The element rhodium (Rh) has a first ionisation energy of 720 kJ/mol.

For Cf, the first ionisation energy is 606 kJ/mol.